DFT results

We ran PBEsol on a (110) film of Zr3Te (about 10 Å thick) and found that its cell length a is 5.232 Å, its unit-cell edge length b is 6.332 Å, its mean distance to the closest neighbouring atom is 2.985 Å and its geometric thickness (center to center of the outermost atoms) is 8.340 Å.
We ran r2SCAN on Zr3Co [Cmcm] and found that its cell length a is 3.239 Å, its unit-cell edge length b is 10.77 Å, its lattice constant c is 9.070 Å, its crystallographic density D_x is 6.982 g/cm3, its mean distance to the closest neighbouring atom is 2.579 Å and its shortest center-to-vertex distance in the Co coordination polyhedron is 2.567 Å. In the lab, it shows a = 3.27, b = 10.84, c = 8.95 Å (diffraction, on the paper's own axes) and a density of 7.07 g/cm³ (PuBr3 (BRe3) type).
We ran HSE06+D3 on Si2H4O2SSe [Pc, No. 7] (pressure: 2 GPa) and found that its cell length a is 5.492 Å, its unit-cell edge length b is 5.976 Å, its lattice constant c is 8.226 Å, its crystallographic density D_x is 2.601 g/cm3, its mean distance to the closest neighbouring atom is 1.577 Å and its shortest center-to-vertex distance in the Si coordination polyhedron is 1.458 Å.
We ran r2SCAN on Pb2Cd3SeTe4 [I4mm] and found that its cell length a is 4.430 Å, its lattice constant c is 30.56 Å, its crystallographic density D_x is 7.426 g/cm3 and its mean distance to the closest neighbouring atom is 2.959 Å.
We ran PBEsol on NaSnAlF6 [P1, No. 1] (remark: doubtful) and found that its cell length a is 5.032 Å.
When Be incorporated on the Mn sublattice in AlB2-type MnB2 (1 of 8 replaced) is calculated with r2SCAN, the cell length a is 2.994 Å, the lattice constant c is 3.017 Å, the mean dopant–neighbour distance over the 12 closest atoms is 2.267 Å and the atomic volume change ΔΩ/Ω_0 is -0.959 %.
We ran r2SCAN on Fr2NbSeCl5 [I4mm, No. 107] (uniaxial [001] strain of -1.5%) and found that its cell length a is 7.570 Å, its lattice constant c is 10.49 Å, its crystallographic density D_x is 4.391 g/cm3, its mean distance to the closest neighbouring atom is 2.715 Å, its shortest center-to-vertex distance in the Nb coordination polyhedron is 2.331 Å and its d_max from Nb to its first coordination shell is 2.586 Å.
When GeS2 [I-42d] (+2.4% biaxial strain in the (110) plane) is calculated with HSE06, the cell length a is 5.741 Å, the lattice constant c is 9.229 Å, the crystallographic density D_x is 2.989 g/cm3, the mean distance to the closest neighbouring atom is 2.230 Å, the shortest center-to-vertex distance in the Ge coordination polyhedron is 2.230 Å and the d_max from Ge to its first coordination shell is 2.233 Å. When unstrained GeS2 (I-42d) is measured, a = 5.48, c = 9.143 Å (diffraction). When unstrained GeS2 (orthorhombic, Fdd2) is measured, the density is 2.942 g/cm³ (287 K).
We ran r2SCAN on Ca4AgAuO6 [Cmcm, No. 63] (pressure: 20 GPa) and found that its cell length a is 12.08 Å, its unit-cell edge length b is 4.934 Å, its lattice constant c is 9.568 Å, its crystallographic density D_x is 6.537 g/cm3, its mean distance to the closest neighbouring atom is 2.069 Å and its average Ca-site bond length (7 nearest neighbors) is 2.405 Å.
We ran HSE06 on InAl4P5 [I-4] and found that its cell length a is 8.778 Å, its lattice constant c is 5.558 Å, its crystallographic density D_x is 2.928 g/cm3, its mean distance to the closest neighbouring atom is 2.387 Å and its shortest interatomic distance d_min is 2.368 Å.
When SrMg2P2O8 [P-3, No. 147] is calculated with r2SCAN, the cell length a is 5.231 Å, the lattice constant c is 7.830 Å, the crystallographic density D_x is 2.919 g/cm3 and the mean distance to the closest neighbouring atom is 1.664 Å.
We ran r2SCAN+rVV10 on chalcopyrite ZnGeAs2 [I-42d] and found that its cell length a is 5.651 Å and its lattice constant c is 11.155 Å. Measurements on it find a = 5.672, c = 11.153 Å (chalcopyrite, 298 K).